{"compound": "BiBa4As2", "space_group": "I-42d", "method": "r²SCAN+rVV10", "formation energy relative to the convex hull [meV atom⁻¹]": 58, "cohesive energy (E_coh) [eV atom⁻¹]": 3.76, "total density of states (TDOS) at EF [per eV per atom]": 1.09, "bare electronic specific heat coefficient γ [mJ/(mol K²)]": 17.99, "mass density [g cm⁻³]": 5.78, "ΔEf with SOC [eV atom⁻¹]": -1.270}
{"compound": "Te-Ge-Sb glass (23 at.% Ge and 23 at.% Sb, balance Te)", "method": "r²SCAN+rVV10", "remark": "a learned potential made the glass", "S_vib(300 K) [k_B per atom]": 5.82, "ZPVE [meV atom⁻¹]": 18.6}
{"compound": "Ga3AuV12", "space_group": "Pmmm", "method": "r2SCAN", "formation energy relative to the convex hull [meV atom⁻¹]": 20, "cohesive energy (E_coh) [eV atom⁻¹]": 4.47, "total density of states (TDOS) at EF [per eV per atom]": 0.95, "bare electronic specific heat coefficient γ [mJ/(mol K²)]": 35.8, "mass density [g cm⁻³]": 7.54, "ΔEf with SOC [eV atom⁻¹]": -0.229}
{"compound": "Co4FeSc", "space_group": "F-43m", "method": "r2SCAN", "formation energy relative to the convex hull [meV atom⁻¹]": 69, "cohesive energy (E_coh) [eV atom⁻¹]": 4.74, "total density of states (TDOS) at EF [per eV per atom]": 0.93, "bare electronic specific heat coefficient γ [mJ/(mol K²)]": 13.14, "mass density [g cm⁻³]": 7.37}
{"compound": "La5IrGe2", "space_group": "Pbam", "method": "r2SCAN", "formation energy relative to the convex hull [meV atom⁻¹]": 15, "cohesive energy (E_coh) [eV atom⁻¹]": 5.16, "total density of states (TDOS) at EF [per eV per atom]": 0.74, "bare electronic specific heat coefficient γ [mJ/(mol K²)]": 13.92, "mass density [g cm⁻³]": 7.30, "ΔEf with SOC [eV atom⁻¹]": -0.842}
{"compound": "Sn4Co2La3", "space_group": "C2/m", "method": "r2SCAN", "formation energy relative to the convex hull [meV atom⁻¹]": 75, "cohesive energy (E_coh) [eV atom⁻¹]": 4.40, "total density of states (TDOS) at EF [per eV per atom]": 0.51, "bare electronic specific heat coefficient γ [mJ/(mol K²)]": 10.80, "mass density [g cm⁻³]": 7.20, "ΔEf with SOC [eV atom⁻¹]": -0.597}
{"compound": "Ti2S", "space_group": "P63/mmc", "method": "PBEsol+DMFT", "Sommerfeld coefficient γ [mJ/(mol K²)]": 5.487}
{"compound": "SnNiAg2S4", "space_group": "I-4", "method": "PBEsol+DMFT", "Sommerfeld coefficient γ [mJ/(mol K²)]": 30.256}
{"compound": "Ga2RbBr8", "space_group": "C2/m", "method": "r²SCAN+rVV10", "formation energy relative to the convex hull [meV atom⁻¹]": 80, "cohesive energy (E_coh) [eV atom⁻¹]": 2.70, "total density of states (TDOS) at EF [per eV per atom]": 0.29, "bare electronic specific heat coefficient γ [mJ/(mol K²)]": 7.6, "mass density [g cm⁻³]": 3.84}
{"compound": "Ce2PuTaN5", "space_group": "Cmc21", "method": "r2SCAN", "formation energy relative to the convex hull [meV atom⁻¹]": 70, "cohesive energy (E_coh) [eV atom⁻¹]": 6.31, "total density of states (TDOS) at EF [per eV per atom]": 0.34, "bare electronic specific heat coefficient γ [mJ/(mol K²)]": 7.11, "mass density [g cm⁻³]": 9.81, "ΔEf with SOC [eV atom⁻¹]": -1.542}
{"compound": "K2MnSe2O6", "space_group": "R-3m", "method": "r²SCAN+U", "S_vib(50 K) [J/(mol K)]": 30, "S_vib(100 K) [J/(mol K)]": 97, "S_vib(200 K) [J/(mol K)]": 209, "S_vib(298 K) [J/(mol K)]": 292, "S_vib(600 K) [J/(mol K)]": 461, "S_vib(1000 K) [J/(mol K)]": 595}
{"compound": "LaCoGe3", "space_group": "I4mm", "method": "PBEsol+DMFT", "Sommerfeld coefficient γ [mJ/(mol K²)]": 4.785, "lab value": "Sommerfeld coefficient 4.4 mJ/(mol K²)"}
{"compound": "In2Pt3PdTe6", "space_group": "P-3m1", "method": "r²SCAN+rVV10", "formation energy relative to the convex hull [meV atom⁻¹]": 0.0, "cohesive energy (E_coh) [eV atom⁻¹]": 4.07, "total density of states (TDOS) at EF [per eV per atom]": 0.34, "bare electronic specific heat coefficient γ [mJ/(mol K²)]": 9.7, "mass density [g cm⁻³]": 9.50, "ΔEf with SOC [eV atom⁻¹]": -0.449}
{"compound": "CrCuBaTe3", "space_group": "P21/m", "method": "r²SCAN+rVV10", "S_vib(50 K) [J/(mol K)]": 40.8, "S_vib(100 K) [J/(mol K)]": 106.2, "S_vib(200 K) [J/(mol K)]": 196.2, "S_vib(298 K) [J/(mol K)]": 253.2, "S_vib(600 K) [J/(mol K)]": 356.4, "S_vib(1000 K) [J/(mol K)]": 432.6}
{"compound": "Pt2RuLa4", "space_group": "Pbam", "method": "r2SCAN", "formation energy relative to the convex hull [meV atom⁻¹]": 27, "cohesive energy (E_coh) [eV atom⁻¹]": 5.61, "total density of states (TDOS) at EF [per eV per atom]": 0.60, "bare electronic specific heat coefficient γ [mJ/(mol K²)]": 9.87, "mass density [g cm⁻³]": 8.69, "ΔEf with SOC [eV atom⁻¹]": -0.808}
{"compound": "Ni5Pt7", "space_group": "Pmm2", "method": "PBEsol+DMFT", "Sommerfeld coefficient γ [mJ/(mol K²)]": 93.11}
{"compound": "Rh6SrSb4", "space_group": "P-6m2", "method": "r2SCAN", "formation energy relative to the convex hull [meV atom⁻¹]": 0.0, "cohesive energy (E_coh) [eV atom⁻¹]": 4.66, "total density of states (TDOS) at EF [per eV per atom]": 0.53, "bare electronic specific heat coefficient γ [mJ/(mol K²)]": 13.8, "mass density [g cm⁻³]": 9.76, "ΔEf with SOC [eV atom⁻¹]": -0.595}
{"compound": "OsMnSi2", "space_group": "P21", "method": "PBEsol+DMFT", "Sommerfeld coefficient γ [mJ/(mol K²)]": 17.920}
{"compound": "V4Cu3YO12", "space_group": "C2/m", "method": "r²SCAN+U", "constant-volume heat capacity at 50 K [J/(mol K)]": 42, "constant-volume heat capacity at 100 K [J/(mol K)]": 142, "constant-volume heat capacity at 200 K [J/(mol K)]": 306, "constant-volume heat capacity at 298 K [J/(mol K)]": 390, "constant-volume heat capacity at 600 K [J/(mol K)]": 466, "constant-volume heat capacity at 1000 K [J/(mol K)]": 486}
{"compound": "YPtAg", "space_group": "P-1", "method": "r2SCAN", "formation energy relative to the convex hull [meV atom⁻¹]": 91, "cohesive energy (E_coh) [eV atom⁻¹]": 5.03, "total density of states (TDOS) at EF [per eV per atom]": 0.42, "bare electronic specific heat coefficient γ [mJ/(mol K²)]": 2.97, "mass density [g cm⁻³]": 10.61, "ΔEf with SOC [eV atom⁻¹]": -0.783}
{"compound": "Mn3Mo2Si", "space_group": "P63/mmc", "method": "r2SCAN", "formation energy relative to the convex hull [meV atom⁻¹]": 54, "cohesive energy (E_coh) [eV atom⁻¹]": 4.42, "total density of states (TDOS) at EF [per eV per atom]": 0.75, "bare electronic specific heat coefficient γ [mJ/(mol K²)]": 10.62, "mass density [g cm⁻³]": 8.22}
{"compound": "NiRh5Ir4", "space_group": "P4/mmm", "method": "PBEsol+DMFT", "Sommerfeld coefficient γ [mJ/(mol K²)]": 36.92}
{"compound": "Cu7In3 alloyed with Ni at 6 of 28 Cu positions", "method": "r2SCAN", "volume change on formation from the elements [%]": -10.25, "formation energy relative to the pure elements [eV/atom]": -0.0628, "energy above the convex hull of competing phases [eV/atom]": 0.0303}
{"compound": "RhRuSr2Si2", "space_group": "P-4m2", "method": "PBEsol+DMFT", "Sommerfeld coefficient γ [mJ/(mol K²)]": 7.542}
{"compound": "RuMgGe", "space_group": "Pnma", "method": "r2SCAN", "formation energy relative to the convex hull [meV atom⁻¹]": 38, "cohesive energy (E_coh) [eV atom⁻¹]": 4.30, "total density of states (TDOS) at EF [per eV per atom]": 0.41, "bare electronic specific heat coefficient γ [mJ/(mol K²)]": 2.85, "mass density [g cm⁻³]": 6.74}
{"compound": "Zn4NiSc", "space_group": "P-6m2", "method": "PBEsol+DMFT", "Sommerfeld coefficient γ [mJ/(mol K²)]": 7.776}
{"compound": "FeNi2Ge", "space_group": "P4/mmm", "method": "r2SCAN", "formation energy relative to the convex hull [meV atom⁻¹]": 62, "cohesive energy (E_coh) [eV atom⁻¹]": 4.60, "total density of states (TDOS) at EF [per eV per atom]": 0.34, "bare electronic specific heat coefficient γ [mJ/(mol K²)]": 3.24, "mass density [g cm⁻³]": 8.84}
{"compound": "AlFeOsTi", "space_group": "F-43m", "system": "+3.6% (001) biaxial strain", "method": "PBEsol+DMFT", "Sommerfeld coefficient γ [mJ/(mol K²)]": 13.548}
{"compound": "Ga2Pt5La", "space_group": "Immm", "method": "r2SCAN", "formation energy relative to the convex hull [meV atom⁻¹]": 59, "cohesive energy (E_coh) [eV atom⁻¹]": 5.61, "total density of states (TDOS) at EF [per eV per atom]": 0.43, "bare electronic specific heat coefficient γ [mJ/(mol K²)]": 8.00, "mass density [g cm⁻³]": 14.7, "ΔEf with SOC [eV atom⁻¹]": -0.820}
{"compound": "ZnBaO2", "space_group": "Pnma", "method": "r2SCAN", "S_vib(50 K) [J/(mol K)]": 12.0, "S_vib(100 K) [J/(mol K)]": 36.4, "S_vib(200 K) [J/(mol K)]": 80.0, "S_vib(298 K) [J/(mol K)]": 112.4, "S_vib(600 K) [J/(mol K)]": 176.8, "S_vib(1000 K) [J/(mol K)]": 226.8}
{"compound": "NiCo7Ir2", "space_group": "P3m1", "system": "at 20 GPa", "method": "PBEsol+DMFT", "Sommerfeld coefficient γ [mJ/(mol K²)]": 116.2}
{"compound": "ThCo2Ni3", "space_group": "Cmmm", "method": "PBEsol+DMFT at 600 K with a fixed double counting", "magnetic-ion character at the poorer band edge in DMFT, set to 0 if gapless or if a wide band determines the gap [%]": 0.00, "electronic heat capacity coefficient by DMFT [mJ/(mol K²)]": 42.6}